rVV10 run on YAP (yttrium orthoaluminate) finished: mean atomic volume = 10.6 Å3/atom; vs measured: YAlO3 (P63/mmc): volume = 12.34 Å³/atom (diffraction)
OFR2 run on TiCuAl4 [I4/mmm] finished: mean atomic volume = 18.2 Å3/atom
r2SCAN meta-GGA run on Ca2InSi [P2_1/m] finished: mean atomic volume = 27.5 Å3/atom
r2SCAN meta-GGA run on strontium zinc oxide (SrZnO2) [Pnma] finished: mean atomic volume = 13.8 Å3/atom; vs measured: volume = 13.90 Å³/atom (diffraction)
BEEF-vdW run on HfNiSi3 [Cmmm] finished: mean atomic volume = 14.9 Å3/atom
DFT-LDA run on platinum disulfide (PtS2) [P6_3mc] finished: mean atomic volume = 18.2 Å3/atom; vs measured: PtS2 (P-3m1): volume = 18.26 Å³/atom (diffraction)
HSE06 hybrid DFT run on Li2ZnSiTe4 [I-4] finished: mean atomic volume = 29.3 Å3/atom
r²SCAN+rVV10 run on RbK2AcI6 [R3] finished: mean atomic volume = 50.6 Å3/atom
r2SCAN meta-GGA run on MgZr3N [Cmcm] finished: mean atomic volume = 18.7 Å3/atom
HSE06 hybrid DFT run on TaV2N [C2/m] finished: mean atomic volume = 12.2 Å3/atom
r2SCAN meta-GGA run on TaVO3F4 [Cc] finished: mean atomic volume = 15.3 Å3/atom
r2SCAN meta-GGA run on BaPd6Al12 [R-3m] finished: mean atomic volume = 17.4 Å3/atom